Calculated properties

Hf$_{3}$Si$_{2}$Te$_{2}$Zr in P3m1 by PBEsol => calculated energy gap 0.0 eV
Br$_{5}$Li$_{2}$Pt in Cmcm by r2SCAN+rVV10 => calculated energy gap 0.0 eV
Cd$_{2}$MgS$_{4}$Zn in R3m by r2SCAN+D4 => calculated energy gap 2.0 eV
Bi$_{3}$O$_{7}$Sb in P-1 by GW (G0W0@r2SCAN) => calculated energy gap 3.9 eV [experimental value: band gap 2.71 eV (powder, UV-vis diffuse reflectance)]